Laboratory data

composition, source, unit cell volume [Å³]
"Xe (fcc (Cu type), Fm-3m, 4 atoms per cell, solid below -111.76 C)", measured, 256
"HfSiS (P4/nmm, Z = 2, diffraction)", measured, 99
"Tl2ZnF4 (K2NiF4 type, I4/mmm, 14 atoms per cell)", measured, 238
"Nb5Ga3 (W5Si3 type, I4/mcm, Z = 4)", measured, 538
"Nd3Ga5O12 (garnet, Ia-3d, Z = 8, bulk)", measured, 1960
"K2PO3F (Pnma, Z = 4, Structure determination)", measured, 456
"CeZnSbO (P4/nmm, 8 atoms per cell, powder, 293 K, X-ray diffraction)", measured, 167
"EuO (NaCl type, Fm-3m, Z = 4)", measured, 137
"CuH14C5Br4N2 (P212121, Z = 4, 298 K, diffraction)", measured, 1360
"TaMoN (P4/nmm, 6 atoms per cell, diffraction)", measured, 74
"Cs7O (P-6m2, 24 atoms per cell, diffraction)", measured, 2090
"Pa (α, I4/mmm, 2 atoms per cell, 298 K)", measured, 50